DFT results

r²SCAN gives Fe₄CoGe₂ (R3̄m, rhombohedral) an imaginary permittivity ε″ at 633 nm of 22.

When Fe0.25Pt0.75 (alloy, Fm-3m) is measured, the saturation moment per atom is 0.94 μB (4.2 K, magnetization). When FePt3 (chemically disordered, Fm-3m) is measured, the magnetic anisotropy constant is 0.006 MJ/m³ (film, uniaxial Ku, disordered by ion irradiation). r2SCAN+SOC predicts that FePt₃ (Cmmm, orthorhombic) has a magnetocrystalline anisotropy coefficient of 1.54 MJ/m³, a MCA energy of 0.57 meV per magnetic atom, a magnetocrystalline anisotropy field μ₀H_A of 4.6 T, a κ (magnetic hardness) of 1.64, an upper limit of the energy product of 143 kJ/m³ and a spin magnetisation of 0.85 T.

r²SCAN gives Y₄RhIn₁₂ (Im3̄m, cubic) a volume-normalized absorption cross section of a small nanosphere in water (400–700 nm) of 13 μm²/μm³ and a volume-normalized absorption cross section of a small nanosphere in water (700–1350 nm) of 4.3 μm²/μm³.

HSE06+BSE gives AuGaS2 (P42/m) a ground-state direct-exciton binding energy of 0.852 eV, a lowest dipole-allowed exciton energy of 3.692 eV and an index of refraction at 589 nm (excitons included) of 2.244.

r2SCAN+rVV10 gives the (001) surface of La2NiSb (Pnma) (ending in La over Sb) an outward relaxation of surface La atoms relative to the slab center of -0.09 angstrom.

r²SCAN predicts that In₃Se₄ (C2/m, monoclinic) has a bulk modulus B_0 of 29 GPa.

r²SCAN predicts that La₃BN (Pnma, orthorhombic) has a bulk modulus B_0 of 61 GPa.

r2SCAN+rVV10 gives Ba₂AgP (Fm3̄m, cubic) a volume per atom of 30 Å³/atom.